First-principles data

[PET-OMAD-S (machine-learned potential)] As3Ga2In (I-4m2, tetragonal): formation enthalpy = -0.3 eV atom⁻¹
[PBE+D3(BJ)] H2CdO2 (P-3m1): theoretical minimum direct band gap = 2.009 eV
[PBEsol] yttrium monotelluride (P-6m2, hexagonal): intrinsic resistivity at 300 K = 56 micro-ohm cm
[r2SCAN+rVV10] AuBa2O3Sb (P3m1, trigonal): atomic volume = 27 A^3/atom
[r2SCAN] Cu2NaO4Si (I-42m, tetragonal): K0 = 113 GPa
[rev-vdW-DF2] GeO2Sn (P4/nmm, tetragonal), biaxial ε∥ = +4.5%, (001) plane: lowest q = 0 optical phonon frequency ν_opt (minus sign if imaginary) = -161.3 cm-1
[r2SCAN0] F6KLiSi (P63mc, hexagonal): theoretical smallest direct gap = 11.56 eV, theoretical density = 2.68 g/cm^3, E_compound − E_competing phases = 44 meV/atom
[r2SCAN] Cu2HfSb4Sr3 (I-42d, tetragonal): atomic volume = 30 A^3/atom
[PBEsol] strontium digallide (I41/amd, tetragonal): atomic volume = 25 A^3/atom
[r2SCAN+rVV10] rubidium tetrafluoroborate (Pnma, orthorhombic): K0 = 24 GPa
[PBE+D3(BJ)] HfS4Zr (C2/m, monoclinic), 2D slab, 2-layer-thick film: cleavage energy Ecl = 0.4 J/m²
[PBEsol] MnO6Sr2W (P21/c, monoclinic): max. atomic moment = 3.89 μB, Js = 0.00 T, ferromagnetic stabilization energy relative to the lowest competing magnetic order = -49 meV per magnetic atom [expt.: ordered moment 4.54 μB (for Mn, 2.4 K, neutron powder diffraction)]
[r2SCAN] Cr2CCl2 (P-3m1): atomic volume = 15 A^3/atom
[PBE] B4BeFe (F-43m, cubic): atomic volume = 6 A^3/atom
[r2SCAN+D4] Ge4Se3I2 (P-3m1): magnetic moment = 0.0 μB/atom
[r2SCAN+rVV10] LuNaO2 (I41/amd, tetragonal): magnetic moment = 0.0 μB/atom